According to hybrid DFT (HSE06), Ti2W3C5 (titanium tungsten carbide) (space group Amm2) (remark: doubtful: it includes the strain energy of another functional's geometry) has an energy of formation of -0.10 eV/atom.

According to r2SCAN+U, Sr2HoMoO6 (space group P21/c) has a nearest neighbours (Mo–O) of 1.93 Å, a nearest neighbours (Ho–O) of 2.19 Å and a nearest neighbours (Sr–O) of 2.52 Å.

According to r2SCAN+rVV10, MgZrTe3 (magnesium zirconium telluride) (space group Pnma) has a net moment of 0.00 μB/atom.

According to DFT (r2SCAN), Eu3Os2O10 (europium osmium oxide) (space group C2/m) has a site moments (Os) of 0.06 μB.

At the DFT (r2SCAN) level, SrPu4O12 (strontium plutonium oxide) (space group C2/m) shows an energy of formation of -2.84 eV/atom.

According to r2SCAN+rVV10 with HSE06 band edges, Bi vacancy in Bi3SbSe6 (space group P21/m) (site 2e at 0.42 0.25 0.85) has a zero phonon line (electron capture at charge +3) of 0.72 eV and a classical barrier to nonradiative capture (electron capture at charge +3) of 0.01 eV.

At the r2SCAN+rVV10 level, Cs2RbBi (space group P63/mmc) shows an electron density of states mass of 0.16 m_e, an effective density of conduction states at 300 K of 1.5e+18 per cm³, a distance to the next conduction band of 1.73 eV, a hole mass of 1.6 m_e, a hole density of states mass of 3.2 m_e and an effective density of valence states at 300 K of 1.5e+20 per cm³.

At the DFT (r2SCAN) level, Ca2Ni3Zn2 intermetallic (space group C2/m) shows a plasma frequency of 3.87 eV, a rms Fermi velocity of 4.34 ×10⁵ m/s, a resistivity times mean free path of 15.2 ×10⁻¹⁶ Ω m², a lowest plasma frequency of 3.27 eV, a highest plasma frequency of 4.16 eV and a resistivity times mean free path along best axis of 13.5 ×10⁻¹⁶ Ω m².

At the DFT (r2SCAN) level, Ta4CoGe (tantalum cobalt germanide) (space group P4/mcc) shows a plasma frequency of 2.16 eV, a rms Fermi velocity of 2.23 ×10⁵ m/s, a resistivity times mean free path of 27.1 ×10⁻¹⁶ Ω m², a lowest plasma frequency of 2.02 eV, a highest plasma frequency of 2.42 eV and a resistivity times mean free path along best axis of 25.8 ×10⁻¹⁶ Ω m².

According to r2SCAN with the coupling to phonons, YZn10Al2 intermetallic (space group Fmmm) has a Sommerfeld coefficient γ in r2SCAN of 9.13 mJ/(mol K²).

According to HSE06+SOC, holes in BaSiTe3 (space group P-1) has a highest power factor over relaxation time (with a coefficient of at least 100 microvolt per K, 300 K) of 8.7 ×10¹⁰ W/(m K² s).

At the HSE06+SOC level, Tl2HgGeTe4 (space group I-42m) shows a undoped Seebeck coefficient (300 K) of -324 μV/K, a undoped Seebeck coefficient (600 K) of -205 μV/K and a undoped Seebeck coefficient (900 K) of -170 μV/K.

According to DFT-PBEsol, Sc2NbMo3 intermetallic (space group R-3m) has a volume of 18.2 Å³/atom.

At the DFT (r2SCAN) level, FeNiPt2 intermetallic (space group P4/mmm) shows a shear modulus of 104 GPa and a Young's modulus of 271 GPa.

According to r2SCAN+rVV10, RbCdAuS2 (rubidium cadmium gold sulfide) (space group Pcca) (T/K = 300) has a lattice thermal conductivity within one 100 nm grain (a) of 0.47 W/(m K), a lattice thermal conductivity within one 100 nm grain (b) of 0.60 W/(m K) and a lattice thermal conductivity within one 100 nm grain (c) of 0.51 W/(m K).

According to DFT (r2SCAN), TlSr2YCu2O7 (space group P4/mmm) has a density of 6.82 g/cm³, an energy above competing phases of -4 meV/atom and a cohesive energy of 4.99 eV/atom.

At the DFT (r2SCAN) level, NiTeSe2 (space group R-3m) shows a sizes of spin moments (with spin-orbit coupling, Ni) of 0.69 μB.

According to r2SCAN+rVV10, Al2SnOBr6 (space group P2_1/c) has an electrons per atom (filled shells, Al 3p) of 0.9, a band centre from the valence band top (filled shells, Al 3p) of -3.11 eV, an electrons per atom (filled shells, Sn 5s) of 1.9, a band centre from the valence band top (filled shells, Sn 5s) of -4.41 eV, an electrons per atom (filled shells, Sn 5p) of 1.2 and a band centre from the valence band top (filled shells, Sn 5p) of -2.25 eV.

At the DFT-PBEsol level, L12 MnZn3 shows a current weighted mean free path at 300 K of 11 nm and a size of the currents spin polarisation of 0.0 %.

According to DFT (r2SCAN), Sr2AlSn2 (space group Ibam) has a mean Bader charge (Sr) of 1.36 e, a mean Bader charge (Al) of 0.90 e and a mean Bader charge (Sn) of -1.81 e.

At the r2SCAN+rVV10 level, a film of XeF2(101) on rhombohedral BaTiO3(11-20) shows a work of separation of 1.11 J/m², a shortest distance across of 1.92 Å and an interface dipole of 1.06 eV.

At the DFT (r2SCAN) level, LaCo2SnN (space group Cmcm) shows a resistivity times mean free path along worst axis of 40.4 ×10⁻¹⁶ Ω m².

At the DFT (r2SCAN) level, Bi2ScO4F (space group P4/mmm) shows a calculated band gap of 1.98 eV.

According to r2SCAN with HSE06 band edges, the Na_Dy defect in cubic Dy2O3 (Wyckoff position 8a (0, 0, 0)) (remark: further charges may be stable; 4f levels left out) has a transition level above valence band (-1/-2) of 1.48 eV and a transition level below conduction band (-1/-2) of 4.01 eV.

At the r2SCAN+rVV10 level, the V_O⁰ defect (next to 1 Ru) in LiBa3Ru2O9 (lithium barium ruthenium oxide) (space group P-3m1) (30-atom host supercell) shows a density of states within about 0.4 eV of the Fermi level of 0.634 states/eV per atom.

At the DFT-PBEsol level, MgTe (magnesium telluride) (space group F-43m) (-4.5% strain along [111], no Poisson relaxation) shows a calculated band gap of 2.33 eV. As measured, unstrained MgTe (F-43m) has a band gap of 3.5 eV (quoted in the Experimental column of Table 1).

According to DFT (r2SCAN), SrZrF6 (space group Cmme) has a mean electron mass of 10.00 m_e.

According to DFT (r2SCAN), MgZn4 intermetallic (space group Cmcm) has an electrons per atom (filled shells, Zn 3d) of 10 and a band centre from the Fermi level (filled shells, Zn 3d) of -7.92 eV.

At the r2SCAN+rVV10 level, amorphous Ga43Sn42Zn9Al6 oxide (remark: a learned potential made the glass) shows a density of 5.78 g/cm³.

According to r2SCAN+SOC, electrons in chalcopyrite MgSiAs2 (space group I-42d) has a highest power factor over relaxation time (with a coefficient of at least 100 microvolt per K, 300 K) of 2.5 ×10¹⁰ W/(m K² s) and a highest power factor over relaxation time (with a coefficient of at least 100 microvolt per K, 600 K) of 23 ×10¹⁰ W/(m K² s).

According to r2SCAN+rVV10 with HSE06 band edges, interstitial H in Tc3Se4I (space group P21/c) (in the growth that favours it most) has a formation energy with Fermi level in mid gap of 1.72 eV.

At the DFT (r2SCAN) level, HfTiZn6 intermetallic (space group P4/mmm) shows a resistivity times mean free path along worst axis of 18.6 ×10⁻¹⁶ Ω m².